- (100)-oriented orthorhombic inverse perovskite Sr₃SiO surface, 3.5 Å film: DFT-PBEsol (remark: doubtful: the gap is so narrow that the bands may be crossed or inverted) computed band-gap energy 0.1 eV; vs lab value: bulk Sr3SiO (Pnma): band gap = 0.84 eV (powder, diffuse reflectance)
- SrYCuTe₃ [P2₁/m]: hybrid DFT (HSE06) computed band-gap energy 1.0 eV
- SrPtCu [P-6m2], on the lattice of SrPtZn: r2SCAN+SOC computed band-gap energy 0.0 eV
- Ti₆Tl₂O [Fm3̄m]: PBEsol+DMFT computed band-gap energy 0.0 eV
- FePd₅Cu₂ [Fmm2]: hybrid DFT (HSE06) computed band-gap energy 0.0 eV
- Al₂BAs₃ [P3m1], at 4.5 GPa: TASK computed band-gap energy 1.2 eV
- MgAlB4 [Pbam]: hybrid DFT (HSE06) computed band-gap energy 0.0 eV; vs lab value: MgAlB4 (phase not stated): band gap = 0 eV (a metal, no gap)
- Ra₂SrUO₆ [P2₁/c]: hybrid DFT (HSE06) computed band-gap energy 4.2 eV
- LaYGaZn [F4̄3m], on the lattice of LaYGaAl: DFT (LDA) computed band-gap energy 0.0 eV
- ordered CaMg₀.₅Zn₁.₅Ge₂ [P4̄m2]: DFT (r2SCAN) computed band-gap energy 0.0 eV
- ordered Sn₀.₁₂₅Ge₀.₁₂₅Si₀.₇₅ [Pmm2], +1.5% shear strain between [010] and [001]: PBE0 computed band-gap energy 1.4 eV
- ordered Cd₀.₂Mg₀.₈S₀.₄Se₀.₆ [R3m]: DSH computed band-gap energy 4.0 eV